DFT results

With r2SCAN+rVV10, we obtain for Cs$_3$Nd$_2$SmS$_6$ (space group C2/m) an average volume per atom of 30.6 Å^3/atom.
With vdW-DF3-opt1, we obtain for BiSbP2Te6 (space group Cm) (-4.5% biaxial strain in the (100) plane) an average volume per atom of 28.5 Å^3/atom.
With DFT (PBEsol), we obtain for BaCaO2 (space group P4/mmm) an average volume per atom of 17.8 Å^3/atom.
With r2SCAN meta-GGA, we obtain for lithium tantalate (space group Cmcm) an average volume per atom of 10.8 Å^3/atom. Measurements on LiTaO3 (R3c) find a volume of 10.57 Å³/atom (293 K, diffraction).
With r2SCAN+rVV10, we obtain for RbCaAlTe$_3$ (space group Cmcm) an average volume per atom of 35.5 Å^3/atom.
Calculations on Na$_2$CeCuF$_8$ (space group P$\bar{1}$) with r2SCAN+U yield an average volume per atom of 13.4 Å^3/atom.
With DFT-LDA, we obtain for niobium monoxide (space group Pm$\bar{3}$m) (uniaxially strained by +1% along [111]) an average volume per atom of 12.4 Å^3/atom. As measured, unstrained NbO (Pm-3m) has a volume of 12.44 Å³/atom (diffraction).
With r2SCAN meta-GGA, we obtain for La$_7$Pt$_2$Au$_2$ (space group Imm2) an average volume per atom of 30.6 Å^3/atom.
With HSE06 hybrid DFT, we obtain for AlInGa2As4 (space group Pm, No. 6) (superlattice with 1/1 periodicity) an average volume per atom of 24.2 Å^3/atom.
With HSE06 hybrid DFT, we obtain for InTe (space group Fm-3m) an average volume per atom of 30.1 Å^3/atom. Experimentally, InTe (Fm-3m) has a volume of 29.22 Å³/atom (diffraction).
Calculations on LaNiB$_3$O$_7$ (space group Cmme) with r2SCAN+U yield an average volume per atom of 9.1 Å^3/atom.
Calculations on full-Heusler Fe$_2$CrGa with DFT (PBEsol) yield an average volume per atom of 11.0 Å^3/atom. Experiment gives it a volume of 12.35 Å³/atom (diffraction).